First-principles data

Task: estimate the HSE06 hybrid DFT result for rhombohedral perovskite lanthanum aluminate (temperature: 300).
Answer: κL along c at 300 K (HSE06, phonon BTE) 10.72 W/mK
In the lab, it shows a thermal conductivity of 11.5 W/(m K) (295 K, dc heated bar).